Simulation summary

Task: estimate the r2SCAN result for orthorhombic GaCoMn2 (Imm2).
Answer: vibrational contribution to the entropy at 50 K 6.8 J/(mol K), vibrational contribution to the entropy at 100 K 31.6 J/(mol K), vibrational contribution to the entropy at 200 K 81.6 J/(mol K), vibrational contribution to the entropy at 298 K 117.2 J/(mol K), vibrational contribution to the entropy at 600 K 184.0 J/(mol K) and vibrational contribution to the entropy at 1000 K 234.4 J/(mol K)

Task: estimate the r²SCAN+rVV10 result for Ba11Sb10 (Immm).
Answer: energy above the convex hull 0.0 meV per atom, cohesive energy 3.76 eV/atom, DOS at the Fermi level 0.03 per eV per atom, bare Sommerfeld coefficient 1.3 mJ/(mol K²), crystallographic density D_x 5.50 g/cm^3 and formation energy with SOC -1.265 eV/atom

Task: estimate the r2SCAN result for triclinic AgGeF6 (P-1).
Answer: vibrational contribution to the entropy at 50 K 20.8 J/(mol K), vibrational contribution to the entropy at 100 K 60.8 J/(mol K), vibrational contribution to the entropy at 200 K 136.0 J/(mol K), vibrational contribution to the entropy at 298 K 196.0 J/(mol K), vibrational contribution to the entropy at 600 K 320.0 J/(mol K) and vibrational contribution to the entropy at 1000 K 418.4 J/(mol K)

Q: What does r2SCAN give for monoclinic GaIr2Mg8 (C2/m)?
A: The energy above the convex hull is 60 meV per atom, the cohesive energy is 3.07 eV/atom, the DOS at the Fermi level is 0.29 per eV per atom, the bare Sommerfeld coefficient is 7.6 mJ/(mol K²), the crystallographic density D_x is 5.37 g/cm^3 and the formation energy with SOC is -0.262 eV/atom.

Q: What does r²SCAN+rVV10 give for monoclinic SnPtS4 (P2/m)?
A: The vibrational contribution to the entropy at 50 K is 14.4 J/(mol K), the vibrational contribution to the entropy at 100 K is 44.4 J/(mol K), the vibrational contribution to the entropy at 200 K is 108.6 J/(mol K), the vibrational contribution to the entropy at 298 K is 159.0 J/(mol K), the vibrational contribution to the entropy at 600 K is 256.8 J/(mol K) and the vibrational contribution to the entropy at 1000 K is 331.8 J/(mol K).

Task: estimate the r2SCAN result for rhombohedral CuCo8Sc3 (R3m).
Answer: energy above the convex hull 27 meV per atom, cohesive energy 4.67 eV/atom, DOS at the Fermi level 0.90 per eV per atom, bare Sommerfeld coefficient 25.6 mJ/(mol K²) and crystallographic density D_x 7.01 g/cm^3

Q: What does PBEsol+DMFT give for Fe3Ge (Pm-3m)?
A: The electronic specific heat coefficient C_el/T is 110.80 mJ/(mol K²).

Task: estimate the r2SCAN result for NiAs-type IrSb.
Answer: minimum optical phonon frequency ω_min at the Γ point (imaginary modes negative) 48.81 cm⁻¹, average linear CTE at room temperature 9.299 ppm/K, in-plane (⊥ c) coefficient of linear thermal expansion at room temperature 13.65 ppm/K, linear expansion coefficient α_∥c at room temperature 0.599 ppm/K, overall Grueneisen parameter (T = 300 K) 2.396 and isobaric heat capacity at room temperature 49.92 J/(mol K)

Q: What does self-consistent phonons (a learned potential corrected by r²SCAN+rVV10, on DFT's structure as the potential relaxed it when warm) give for monoclinic Ni6CuO12 (C2/m) (temperature: 600)?
A: The lowest static mode wavenumber in the superlattice at 600 K from SCPH using an r2SCAN-corrected machine-learned force field is 29 cm⁻¹, the SCPH static frequency of the lowest cell-doubling phonon at 600 K with an r2SCAN-corrected MLIP is 101 cm⁻¹, the lowest static optical phonon frequency at Γ (SCPH, r²SCAN-corrected potential, 600 K) is 29 cm⁻¹, the SCPH anharmonicity parameter σ at T = 600 K with quantum nuclear motion, using an interatomic potential corrected to the r2SCAN level is 0.33, the vibrational free energy F_vib at T = 600 K (SCPH, r²SCAN-corrected ML potential) is -13.3 meV per atom and the vibrational entropy at 600 K by SCPH in a potential corrected to r2SCAN is 542 J/(mol K).

Task: estimate the r²SCAN+rVV10 result for ethylene glycol (C2H6O2).
Answer: constant-volume heat capacity (Cv, 50 K) 20 J/(mol K), constant-volume heat capacity (Cv, 100 K) 41 J/(mol K), constant-volume heat capacity (Cv, 200 K) 63 J/(mol K), constant-volume heat capacity (Cv, 298 K) 83 J/(mol K), constant-volume heat capacity (Cv, 600 K) 140 J/(mol K) and constant-volume heat capacity (Cv, 1000 K) 183 J/(mol K)

Q: What does r2SCAN give for Hf8Co3Pd (C222)?
A: The energy above the convex hull is 81 meV per atom, the cohesive energy is 6.02 eV/atom, the DOS at the Fermi level is 0.62 per eV per atom, the bare Sommerfeld coefficient is 17.5 mJ/(mol K²), the crystallographic density D_x is 12.84 g/cm^3 and the formation energy with SOC is -0.261 eV/atom.

Q: What does r²SCAN+rVV10 give for orthorhombic GaBi3S6 (Cmc21)?
A: The constant-volume heat capacity (Cv, 50 K) is 87 J/(mol K), the constant-volume heat capacity (Cv, 100 K) is 158 J/(mol K), the constant-volume heat capacity (Cv, 200 K) is 216 J/(mol K), the constant-volume heat capacity (Cv, 298 K) is 233 J/(mol K), the constant-volume heat capacity (Cv, 600 K) is 245 J/(mol K) and the constant-volume heat capacity (Cv, 1000 K) is 248 J/(mol K).

Task: estimate the PET-OMat, harmonic, at constant volume, on a structure that the potential relaxed and DFT didn't result for orthorhombic IrRu2O7 (Pnma).
Answer: harmonic phonon heat capacity at 298 K calculated with a machine-learned potential 184 J/(mol K)

Task: estimate the r2SCAN result for tetragonal NbTi3 (I4/mmm).
Answer: energy above the convex hull 92 meV per atom, cohesive energy 5.03 eV/atom, DOS at the Fermi level 1.16 per eV per atom, bare Sommerfeld coefficient 10.92 mJ/(mol K²) and crystallographic density D_x 5.59 g/cm^3
In the lab, Ti0.75Nb0.25 (alloy) shows a Sommerfeld coefficient of 8.45 mJ/(mol K²) (low-temperature specific heat).

Task: estimate the r²SCAN+rVV10 result for Rb3Sc2Cl9 (R-3c).
Answer: constant-volume heat capacity (Cv, 50 K) 150 J/(mol K), constant-volume heat capacity (Cv, 100 K) 242 J/(mol K), constant-volume heat capacity (Cv, 200 K) 309 J/(mol K), constant-volume heat capacity (Cv, 298 K) 329 J/(mol K), constant-volume heat capacity (Cv, 600 K) 344 J/(mol K) and constant-volume heat capacity (Cv, 1000 K) 347 J/(mol K)

Task: estimate the PBEsol result for rhombohedral RbCl (R3m).
Answer: S(298.15 K) 95.10 J/(mol K)
In the lab, RbCl (Fm-3m) shows a standard entropy of 95.9 J/(mol K) (298.15 K, evaluated compilation).